First-principles data

ZrNbZn4 (space group F-43m) | r²SCAN | ħω_p (intraband, unscreened) 2.51 eV | position of the lowest plasmon resonance 15.08 eV | percentage of solar radiation absorbed by an opaque slab 44 % | luminous transmittance of a 10 nm thick film 24 % | ⟨ε2^inter⟩ (800–2500 nm) 41
triclinic Lu₄B₃C₄ (space group #2) | r²SCAN | ħω_p (intraband, unscreened) 3.52 eV | smallest principal value of unscreened ħω_p 2.24 eV | position of the lowest plasmon resonance 18.86 eV | percentage of solar radiation absorbed by an opaque slab 59 % | luminous transmittance of a 10 nm thick film 46 % | width of the energy range where the principal components of Re ε differ in sign 0.00 eV
tetragonal Y₂CoRh (space group #123) | r²SCAN | ħω_p (intraband, unscreened) 1.98 eV | smallest principal value of unscreened ħω_p 1.59 eV | position of the lowest plasmon resonance 10.57 eV | plasmonic figure of merit −ε′/ε″ at 633 nm 0.20 | percentage of solar radiation absorbed by an opaque slab 43 % | luminous transmittance of a 10 nm thick film 29 %
tetragonal HfTi₄Fe₅ (space group #123) | r²SCAN | ħω_p (intraband, unscreened) 3.38 eV | smallest principal value of unscreened ħω_p 3.25 eV | position of the lowest plasmon resonance 10.39 eV | percentage of solar radiation absorbed by an opaque slab 45 % | luminous transmittance of a 10 nm thick film 12 % | width of the energy range where the principal components of Re ε differ in sign 0.00 eV
rhombohedral La₂Mg₁₅In₂ (space group #166) | r²SCAN | ħω_p (intraband, unscreened) 3.01 eV | position of the lowest plasmon resonance 10.85 eV | plasmonic figure of merit −ε′/ε″ at 633 nm 0.86 | percentage of solar radiation absorbed by an opaque slab 28 % | luminous transmittance of a 10 nm thick film 19 % | width of the energy range where the principal components of Re ε differ in sign 0.00 eV
tetragonal YTaRh₂ (space group #123) | r²SCAN | ħω_p (intraband, unscreened) 4.12 eV | smallest principal value of unscreened ħω_p 2.57 eV | position of the lowest plasmon resonance 11.90 eV | percentage of solar radiation absorbed by an opaque slab 45 % | luminous transmittance of a 10 nm thick film 25 % | width of the energy range where the principal components of Re ε differ in sign 0.00 eV
tetragonal AgAuIn (space group #129) | r²SCAN | ħω_p (intraband, unscreened) 8.13 eV | smallest principal value of unscreened ħω_p 6.77 eV | position of the lowest plasmon resonance 9.13 eV | plasmonic figure of merit −ε′/ε″ at 633 nm 1.7 | percentage of solar radiation absorbed by an opaque slab 20 % | luminous transmittance of a 10 nm thick film 31 %
orthorhombic Hf₅Rh₆In (space group #71) | r²SCAN | ħω_p (intraband, unscreened) 3.42 eV | smallest principal value of unscreened ħω_p 2.45 eV | position of the lowest plasmon resonance 12.93 eV | percentage of solar radiation absorbed by an opaque slab 46 % | luminous transmittance of a 10 nm thick film 36 % | width of the energy range where the principal components of Re ε differ in sign 0.00 eV
orthorhombic Ag₄Te₂SeS₅ (space group #38) | r2SCAN+rVV10 | ħω_p (intraband, unscreened) 1.32 eV | smallest principal value of unscreened ħω_p 0.70 eV | position of the lowest plasmon resonance 16.46 eV | percentage of solar radiation absorbed by an opaque slab 65 % | luminous transmittance of a 10 nm thick film 44 % | width of the energy range where the principal components of Re ε differ in sign 0.04 eV
tetragonal Ho₇Co₄InGe₁₂ (space group #83) | r²SCAN | ħω_p (intraband, unscreened) 2.47 eV | smallest principal value of unscreened ħω_p 1.65 eV | position of the lowest plasmon resonance 16.43 eV | percentage of solar radiation absorbed by an opaque slab 47 % | luminous transmittance of a 10 nm thick film 21 % | width of the energy range where the principal components of Re ε differ in sign 0.00 eV
La7BiBr12 (space group R-3m) | r2SCAN+rVV10 | ħω_p (intraband, unscreened) 1.95 eV | position of the lowest plasmon resonance 15.47 eV | percentage of solar radiation absorbed by an opaque slab 74 % | luminous transmittance of a 10 nm thick film 76 % | width of the energy range where the principal components of Re ε differ in sign 0.00 eV | ⟨ε2^inter⟩ (800–2500 nm) 7.3
tetragonal Y₂Ir₄CuSi₃ (space group #115) | r²SCAN | ħω_p (intraband, unscreened) 3.44 eV | smallest principal value of unscreened ħω_p 2.27 eV | position of the lowest plasmon resonance 19.05 eV | plasmonic figure of merit −ε′/ε″ at 633 nm 0.01 | percentage of solar radiation absorbed by an opaque slab 45 % | luminous transmittance of a 10 nm thick film 24 %
orthorhombic CaCuAg₂Al₂ (space group #65) | r²SCAN | ħω_p (intraband, unscreened) 5.33 eV | smallest principal value of unscreened ħω_p 4.18 eV | position of the lowest plasmon resonance 12.06 eV | plasmonic figure of merit −ε′/ε″ at 633 nm 0.53 | percentage of solar radiation absorbed by an opaque slab 33 % | luminous transmittance of a 10 nm thick film 32 %
rock-salt tantalum carbide (space group #225) | r²SCAN | ħω_p (intraband, unscreened) 8.44 eV | plasmonic figure of merit −ε′/ε″ at 633 nm 1.0 | percentage of solar radiation absorbed by an opaque slab 30 % | luminous transmittance of a 10 nm thick film 46 % | ⟨ε2^inter⟩ (800–2500 nm) 12; vs experiment: plasma energy 7.9 eV (fit to optical phase data)
tetragonal Hf₂Pt₃Au (space group #99) | r²SCAN | ħω_p (intraband, unscreened) 4.68 eV | smallest principal value of unscreened ħω_p 4.02 eV | position of the lowest plasmon resonance 11.67 eV | percentage of solar radiation absorbed by an opaque slab 54 % | luminous transmittance of a 10 nm thick film 40 % | width of the energy range where the principal components of Re ε differ in sign 0.00 eV
hexagonal Sc₃Ru₃GeAs₂ (space group #189) | r²SCAN | ħω_p (intraband, unscreened) 3.71 eV | smallest principal value of unscreened ħω_p 1.19 eV | position of the lowest plasmon resonance 20.33 eV | percentage of solar radiation absorbed by an opaque slab 47 % | luminous transmittance of a 10 nm thick film 25 % | width of the energy range where the principal components of Re ε differ in sign 1.02 eV